DFT results

Formula  Symmetry  Case  Theory  Remark  Result  expt.
NbIrSn  F-43m  -  r2SCAN  without LO-TO splitting  top zone-centre optical mode 195 cm^-1  -
CaTi$_{2}$O$_{4}$  No. 62  -  r²SCAN+U  -  cell volume per atom 11.1 Å³/atom  CaTi2O4 (Cmcm): volume = 10.87 Å³/atom (diffraction)
ZnIn$_{6}$GeN$_{8}$  No. 6  neutral antisite Ge on the In sublattice (site 6 of 6), relative to the pure elements, supercell of 32 atoms  PET-OMat-S+D3(BJ) (machine-learned potential)  -  energy of formation -0.37 eV  -
Pt$_{2}$NiGe  No. 140  -  r2SCAN  -  d ln μ/d ln V of the magnetic moment μ 2.19; bulk modulus 210 GPa  -
Cu2InO4  I41/a  -  r2SCAN  -  ab-plane effective electron mass 1.5 m0; electron m* (∥ c) 1.2 m0  -
CuHgSCl  No. 51  -  HSE06  -  calculated band gap E$_{g}$ 2.05 eV  CuHgSCl (orthorhombic): band gap = 1.52 eV (298 K)
MgCN$_{2}$  No. 194  uniaxial strain ∥ [1$\bar{1}$00]: -3.6%  r2SCAN  -  strain energy per atom 6.869 meV per atom; uniaxial stress (+ tensile, − compressive) -5.367 GPa  -
V$_{4}$SiSe$_{4}$S$_{4}$(210) slab  No. 216  outermost layer Se (out of VSe), subsurface S (out of SeS$_{2}$), V, SeS (out of SeS$_{2}$), V (out of VSe) and Si, from the bulk band edges  r2SCAN  -  surface ionisation energy 5.33 eV  -
Ag4Au4Ga  I4/mmm  -  r2SCAN  metallic, and in good metals electrons carry most of the heat  Pugh's ratio B/G 5.25; longitudinal speed of sound 3.33 km s⁻¹; transverse wave speed c$_{T}$ 1.30 km s⁻¹; average acoustic velocity 1.47 km s⁻¹; characteristic Debye temperature Θ 170 K; minimum lattice thermal conductivity κ$_{min}$ 0.50 W/m·K  -
CsGd2RbTe4  P-6m2  -  r²SCAN+rVV10  -  principal component of the electric field gradient at the cesium site -10.8 ×10²¹ V/m²; η of the EFG at Cs 0.00; Cs quadrupolar coupling magnitude 0.892 MHz; highest nuclear quadrupole resonance frequency of cesium 0.191 MHz; principal component of the electric field gradient at the rubidium site -3.81 ×10²¹ V/m²; η of the EFG at Rb 0.00  -
Fe$_{2}$Rh$_{8}$Zn$_{2}$SnPb$_{3}$  No. 139  uniaxial strain ∥ [001]: +0.8%  PBEsol  -  cell length a 5.923 angstrom; unit-cell edge length c 13.94 angstrom; calculated density 12.27 g/cm³; average nearest-neighbor distance 2.707 angstrom; minimum first-shell coordination distance d$_{min}$ of Pb 2.731 angstrom; d$_{max}$ from Pb to its first coordination shell 2.961 angstrom  -
Nb$_{2}$VSe$_{2}$S$_{4}$  No. 156  -  r²SCAN+rVV10  -  sulfur 3p band centre (filled states only, Fermi level at zero) -3.17 eV  -
C$_{5}$H$_{7}$NO  No. 14  -  r²SCAN+rVV10 shifted to the HSE06 gap  -  n$_{∞}$ 1.75; clamped-ion dielectric permittivity ε(∞) 3.08; n(589 nm) 1.80; long-wavelength birefringence 0.338; birefringence value (Δn) at λ = 589 nm 0.387; Abbe's number 20  -
O3-NaRhO$_{2}$  -  at a temperature of 600 K  r2SCAN  -  median v$_{g}$ (heat carriers, lowest-κ direction) 2.2 km s⁻¹; median lifetime of heat-carrying phonons along the direction of lowest thermal conductivity 9.8 ps  -
KLaF$_{4}$  No. 123  in the unit cell of RbLaF$_{4}$  HSE06  -  calculated band gap E$_{g}$ 8.51 eV  -
AgCuIn  I4mm  -  WC  -  calculated band gap E$_{g}$ 0.00 eV  -
Mg2TeSe  P3m1  Te vacancy  r²SCAN+rVV10 with HSE06 band edges  further charges may be stable  E(2+/+) - E$_{VBM}$ 1.22 eV; E$_{CBM}$ - E(2+/+) 1.45 eV; E(+/0) - E$_{VBM}$ 1.29 eV; E$_{CBM}$ - E(+/0) 1.38 eV  -
TiNbZn  No. 44  -  PBEsol  -  lowest optical-branch frequency at the BZ center (negative for an imaginary mode) 163.8 cm^-1; electron-phonon mass enhancement parameter λ 0.359; electron mean free path at 300 K 5.385 nm  -
CdZn$_{3}$O$_{4}$  No. 156  -  HSE06 + SOC  -  σ/τ at zero doping and T = 900 K 0.00023 ×10¹⁸ per Ω m s  -
Mn$_{7}$GaN$_{2}$  No. 123  -  r²SCAN + SOC  -  anisotropy constant K -0.37 MJ/m³; MAE -0.041 meV per magnetic atom; spin-only magnetisation 0.93 T  Mn3.5Ga0.5N (alloy, perovskite, Pm-3m): saturation moment per atom = 0.143 μB (0 K)
Cs$_{2}$ThPo$_{3}$  No. 12  -  r²SCAN+rVV10  -  6p-projected electron count per Po site in the occupied bands 4.7; occupied Po 6p band center relative to the valence band maximum -0.99 eV  -
NdRu2Ge2  I4/mmm, tetragonal  -  r2SCAN  4f moments left out  magnetic moment per atom 0.00 Bohr magnetons per atom  -
Li2CaSiS4  I-42m  -  r2SCAN  -  shear modulus of elasticity 24.8 GPa; modulus of elasticity 63.5 GPa; Poisson's ratio σ 0.28; calculated density 2.26 g/cm³; bulk modulus 47.5 GPa; universal anisotropy 0.82  -
Ba$_{3}$ZnNb$_{2}$O$_{9}$  No. 164  Zn-site Al, in the growth regime where the defect forms most readily  r²SCAN with HSE06 band edges  further charges may be stable  energy of defect formation with the Fermi level at the gap centre -1.28 eV  -
Na$_{2}$Lu$_{2}$B$_{2}$TeO$_{10}$  No. 14  -  r²SCAN shifted to the HSE06 gap  -  direct absorption edge (α = 1 μm⁻¹) 5.48 eV; calculated absorption threshold measured from the band-gap energy 0.45 eV; direct absorption edge (α = 10 μm⁻¹) 5.88 eV; direct optical absorption coefficient α at λ = 589 nm 0.00 per μm; theoretical maximum power conversion efficiency of a 0.5 μm thick solar cell from direct absorption 0.0 %  -
Cu3Zn(OH)6Cl2  R-3m  -  r²SCAN+U  -  minimum oxygen–hydrogen bond distance d$_{min}$ 0.97 angstrom; minimum copper–oxygen bond distance d$_{min}$ 1.98 angstrom; minimum zinc–oxygen bond distance d$_{min}$ 2.11 angstrom; minimum hydrogen–chlorine bond distance d$_{min}$ 2.12 angstrom  -
YAgGa  No. 12  -  r2SCAN  -  width of the photon-energy range with hyperbolic dispersion 0.00 eV; ⟨ε$_{2}$^inter⟩ (800–2500 nm) 35  -
SrCaMnF$_{6}$  No. 149  -  r²SCAN+U shifted to the HSE06 gap  -  direct absorption edge (α = 1 μm⁻¹) 6.97 eV; calculated absorption threshold measured from the band-gap energy 1.61 eV; direct absorption edge (α = 10 μm⁻¹) 8.86 eV; direct optical absorption coefficient α at λ = 589 nm 0.00 per μm; theoretical maximum power conversion efficiency of a 0.5 μm thick solar cell from direct absorption 0.0 %  -
HfZr$_{12}$Al$_{3}$  No. 123  -  r2SCAN  -  mean Bader basin volume V$_{Bader}$ of Hf 25.0 Å3; mean Bader basin volume V$_{Bader}$ of Zr 20.5 Å3; mean Bader basin volume V$_{Bader}$ of Al 24.9 Å3  -
VAu$_{5}$  No. 38  -  PET-OMat-S (machine-learned potential)  -  highest zone-center phonon frequency of the computed cell 182.3 cm^-1  -
Al$_{5}$Sb$_{3}$Po$_{3}$  No. 25  -  HSE06  -  calculated band gap E$_{g}$ 0.79 eV  -
LaTaO$_{4}$(001)/La$_{2}$Hf$_{2}$O$_{7}$(110) heterostructure  -  -  r²SCAN+rVV10 with HSE06 band edges  -  valence band discontinuity ΔE$_{v}$ (positive if higher in the film) 0.351 eV; conduction band discontinuity ΔE$_{c}$ (positive if higher in the film) -0.555 eV  -